DFT results

Task: estimate the r²SCAN result for Sr2FeCo2NiP4 in P-4m2.
Answer: bulk elastic modulus 87 GPa

Task: estimate the PET-OMat-S (machine-learned potential) result for Rh4Ni in C2/m.
Answer: atomic volume 13 Å³/atom

Task: estimate the r2SCAN+U+rVV10 result for CsCuFe2Br8 in #12.
Answer: electron effective mass m* 3.80 m_0

Task: estimate the HSE result for Ti3ReNi2 in P4/mmm (+1.5% uniaxial strain along [100]).
Answer: lowest zone-center optical phonon frequency (negative if imaginary) 98.68 cm-1

Task: estimate the SevenNet-0 (machine-learned potential) result for LiLa2NbO6 in #14 ((001)-plane biaxial strain: +1.2%).
Answer: strain energy 1.672 meV per atom and average of the two in-plane principal stresses (tension taken as positive) 1.656 GPa

Task: estimate the r2SCAN+SOC result for BaYPt2 in #123 (keeping the CaYPt2 lattice).
Answer: electronic DOS in a window of about ±0.2 eV centered on the Fermi energy 0.365 states/eV per atom and average band velocity magnitude at E_F 6.599 10⁵ m/s

Q: What does r²SCAN give for Sr2AgSn3 in #25?
A: The density of states at the Fermi energy including spin-orbit interaction is 0.34 per eV per atom.

Task: estimate the r²SCAN result for Au4Sn2GeBi in #139.
Answer: ε″ (interband, 0.5 eV) 120, ε″ (interband, 0.75 eV) 52, ε″ (interband, 1 eV) 33, ε″ (interband, 1.25 eV) 25, ε″ (interband, 1.5 eV) 23 and ε″ (interband, 2 eV) 21

Q: What does GGA-PBEsol give for GaAl2N3 in I-4m2 (+0.8% uniaxial strain along [100])?
A: The strain energy is 0.609 meV per atom and the applied uniaxial stress (σ > 0 for tension) is 2.336 GPa.

Task: estimate the r²SCAN result for La5Pt2As in #140.
Answer: absorption cross section per unit volume of a small sphere in water from 400 to 700 nm 23 μm²/μm³ and absorption cross section per unit volume of a small sphere in water from 700 to 1350 nm 5.6 μm²/μm³

Q: What does HSE06+SOC give for GeTe2 in I-42d?
A: The S (undoped, τ ∝ 1/DOS, 300 K) is 398 uV/K, the S (undoped, τ ∝ 1/DOS, 600 K) is 95 uV/K and the S (undoped, τ ∝ 1/DOS, 900 K) is -6 uV/K.

Q: What does r2SCANh give for GeNb2O5S in Cc?
A: The atomic volume is 14 Å³/atom.

Task: estimate the r²SCAN result for Ca10Sn6F in I-42m.
Answer: Bader volume averaged over Ca sites 16.5 Å3, Bader volume averaged over Sn sites 53.7 Å3 and Bader volume averaged over F sites 15.9 Å3

In the lab, Ru7B3 (P63mc) shows an electron–phonon coupling constant of 0.48 (hexagonal Ru7B3, ceramic, by McMillan's formula, specific heat and Tc).
Q: What does r²SCAN give for Ru7B3 in #186?
A: The plasma energy ħω_p is 2.7 eV, the v_F,rms is 0.18 ×10⁶ m/s, the N(E_F) for both spins is 0.95 per eV per atom, the dimensionless electron–phonon coupling (EPC) strength λ is 0.95, the transport electron-phonon coupling constant is 0.97 and the phonon energy at 50% of the integrated transport EPC strength λ_tr is 18 meV.

Q: What does r²SCAN give for Y2Zn2Al in P4/mbm?
A: The shear modulus G is 38.3 GPa, the E-modulus is 96.8 GPa, the Poisson's ratio σ is 0.26, the density is 5.16 g/cm³, the hydrostatic bulk modulus is 67.3 GPa and the universal anisotropy is 0.93.

Task: estimate the r2SCAN+rVV10 result for a (130)-oriented surface of Ba7TeSe5 in #63 (terminated by BaTe (out of BaTeSe2) over 2 Ba, 2 Se (out of BaTeSe2) and 2 Ba).
Answer: vacuum work function 2.0 eV

Q: What does r2SCAN+rVV10 give for Cmcm YSi(111)/P-4m2 HgCdTe2(100) [zincblende (110)]?
A: The shortest film–substrate distance is 2.49 Å and the interface dipole (ID) is -0.66 eV.

Task: estimate the r²SCAN result for V4Co2Ir3 in #12.
Answer: density of electronic states at ε_F 0.81 per eV per atom

Q: What does r2SCAN+U give for GaB4O6N in #216 (treated as non-magnetic)?
A: The shear modulus G is 184 GPa and the E-modulus is 452 GPa.

Q: What does r²SCAN give for Sc2MgRh in Fm-3m?
A: The real part of the dielectric function at 633 nm is 3.7 and the ε_2 at 633 nm is 10.

Q: What does r2SCAN with HSE06's shift give for amorphous Al56Ca23La21 oxide (remark: a learned potential made the glass)?
A: The computed Tauc optical gap is 5.764 eV and the refractive index at 633 nm is 1.772.

Q: What does r2SCAN+SOC give for HfTaFe in #107?
A: The m_L(Ta) with spins along the c direction is -0.023 Bohr magnetons, the m_L(Fe) with spins along the c direction is 0.026 Bohr magnetons and the m_orb(Fe) for M ∥ [110] is 0.039 Bohr magnetons.

Q: What does r²SCAN give for LuInO3 in #185?
A: The per-axis rms displacement of Lu atoms from equilibrium at 298 K is 0.064 Å, the per-axis rms displacement of In atoms from equilibrium at 298 K is 0.065 Å and the per-axis rms displacement of O atoms from equilibrium at 298 K is 0.076 Å.

Task: estimate the HSE result for AgAl4Si in #123 (remark: doubtful).
Answer: electronic DOS in a window of about ±0.2 eV centered on the Fermi energy 0.321 states/eV per atom